Task: estimate the HSE06 hybrid DFT result for BaFeF6 (space group I4/mmm).
Answer: calculated smallest direct band-gap energy E_g,dir 1.99 eV

Q: What does HSE06 hybrid DFT give for Ba2V2O7 (space group P-1)?
A: The calculated smallest direct band-gap energy E_g,dir is 4.50 eV and the calculated fundamental gap including spin–orbit effects is 4.47 eV.

Q: What does HSE06 hybrid DFT give for GaAlF6 (space group R-3)?
A: The calculated smallest direct band-gap energy E_g,dir is 8.93 eV and the calculated fundamental gap including spin–orbit effects is 8.91 eV.

Task: estimate the HSE06 hybrid DFT result for LiScPo2 (space group P-3m1).
Answer: calculated smallest direct band-gap energy E_g,dir 1.73 eV, calculated fundamental gap including spin–orbit effects 0.08 eV and calculated E_g^dir (with SOC) 0.82 eV

Task: estimate the HSE06 hybrid DFT result for C22H36CoN6O12 (space group P-1).
Answer: calculated smallest direct band-gap energy E_g,dir 4.07 eV

Q: What does HSE06 hybrid DFT give for Fe2IrO6 (space group Pnnm)?
A: The calculated smallest direct band-gap energy E_g,dir is 1.59 eV.

In the lab, CaFe2O4 (orthorhombic, Pnma) shows a band gap of 1.9 eV.
Q: What does r2SCAN+U give for CaFe2O4 (space group I41/amd)?
A: The calculated smallest direct band-gap energy E_g,dir is 2.45 eV.

Task: estimate the HSE06 hybrid DFT result for Rb3Ac2BiS6 (space group C2/m).
Answer: calculated smallest direct band-gap energy E_g,dir 3.92 eV, calculated fundamental gap including spin–orbit effects 3.13 eV and calculated E_g^dir (with SOC) 3.15 eV

Task: estimate the HSE06 hybrid DFT result for (H3O)BF4 (space group P-1).
Answer: calculated smallest direct band-gap energy E_g,dir 10.46 eV and calculated fundamental gap including spin–orbit effects 10.40 eV

Q: What does r2SCAN+rVV10 give for Cs3SbCl7 (space group P4/mbm)?
A: The calculated smallest direct band-gap energy E_g,dir is 0.42 eV and the calculated fundamental gap including spin–orbit effects is 0.39 eV.

Task: estimate the HSE06 hybrid DFT result for Ba5Cr5O14 (space group P-3m1).
Answer: calculated smallest direct band-gap energy E_g,dir 0.59 eV

Task: estimate the HSE06 hybrid DFT result for SrLaMnNbO6 (space group Pc).
Answer: calculated smallest direct band-gap energy E_g,dir 3.44 eV

Task: estimate the r2SCAN+rVV10 result for C6H10Br2Cl2CuN8 (space group P21/c).
Answer: calculated smallest direct band-gap energy E_g,dir 1.47 eV

Q: What does r2SCAN meta-GGA give for ScInN2 (space group Pmc21)?
A: The calculated smallest direct band-gap energy E_g,dir is 2.58 eV.

Task: estimate the HSE06+D3 result for K4BeP2 (space group R-3m).
Answer: calculated smallest direct band-gap energy E_g,dir 2.12 eV, theoretical density 1.80 g/cm3 and energy relative to competing phases -34 meV per atom

Q: What does HSE06 hybrid DFT give for Cu2InCrO4 (space group P-3m1)?
A: The calculated smallest direct band-gap energy E_g,dir is 3.30 eV.

Task: estimate the r2SCAN meta-GGA result for Tl2Mn2VSe4 (space group C2/m).
Answer: calculated smallest direct band-gap energy E_g,dir 1.18 eV and calculated fundamental gap including spin–orbit effects 0.94 eV

Q: What does HSE06 hybrid DFT give for ScPO4·2H2O (space group P21/c)?
A: The calculated smallest direct band-gap energy E_g,dir is 7.16 eV.

Task: estimate the r2SCAN+rVV10 result for Rb3LaSm2S6 (space group C2/m) (remark: 4f levels left out).
Answer: calculated smallest direct band-gap energy E_g,dir 2.92 eV

Q: What does HSE06 hybrid DFT give for CuAuBr4 (space group C2/c)?
A: The calculated smallest direct band-gap energy E_g,dir is 0.90 eV, the calculated fundamental gap including spin–orbit effects is 0.82 eV and the calculated E_g^dir (with SOC) is 0.91 eV.

Task: estimate the r2SCAN+rVV10 result for TiSeO3F2 (space group P21/c).
Answer: calculated smallest direct band-gap energy E_g,dir 3.39 eV

Task: estimate the HSE06 hybrid DFT result for Pb2Ir2O7 (space group Fd-3m).
Answer: calculated smallest direct band-gap energy E_g,dir 0.79 eV, calculated fundamental gap including spin–orbit effects 0.37 eV and calculated E_g^dir (with SOC) 0.60 eV

Q: What does HSE06 hybrid DFT give for GaCrV3Se8 (space group R3m)?
A: The calculated smallest direct band-gap energy E_g,dir is 0.59 eV.

Q: What does r2SCAN+rVV10 give for C4H16CoN11O3 (space group C2/c)?
A: The calculated smallest direct band-gap energy E_g,dir is 2.30 eV.

Task: estimate the HSE06 hybrid DFT result for Cs3NaAg2As2 (space group Pm).
Answer: calculated smallest direct band-gap energy E_g,dir 1.52 eV and calculated fundamental gap including spin–orbit effects 1.42 eV

Task: estimate the HSE06 hybrid DFT result for HfSe3 (space group P21/m).
Answer: calculated smallest direct band-gap energy E_g,dir 1.29 eV

Q: What does r2SCAN+rVV10 give for KBeSnCl5 (space group C2/c)?
A: The calculated smallest direct band-gap energy E_g,dir is 3.38 eV and the calculated fundamental gap including spin–orbit effects is 3.11 eV.

Experimentally, Ba2GaSe4 (P21/c) has a band gap of 1.63 eV (UV/vis/NIR diffuse reflectance).
Task: estimate the r2SCANh result for Ba2GaSe4 (space group P21/c).
Answer: calculated smallest direct band-gap energy E_g,dir 1.97 eV

Task: estimate the HSE06 hybrid DFT result for C8H17Cl4N3O4Sn (space group Ima2).
Answer: calculated smallest direct band-gap energy E_g,dir 5.13 eV, calculated fundamental gap including spin–orbit effects 5.11 eV and calculated E_g^dir (with SOC) 5.12 eV

Q: What does r2SCAN meta-GGA give for Ra2AgF6 (space group Cmce)?
A: The calculated smallest direct band-gap energy E_g,dir is 1.36 eV and the calculated fundamental gap including spin–orbit effects is 1.02 eV.

Q: What does r2SCAN+rVV10 give for C12H15N3S (space group P-1)?
A: The calculated smallest direct band-gap energy E_g,dir is 3.00 eV.

Q: What does HSE06 hybrid DFT give for BaSm2CuO5 (space group P4/mbm) (remark: 4f levels left out)?
A: The calculated smallest direct band-gap energy E_g,dir is 3.82 eV.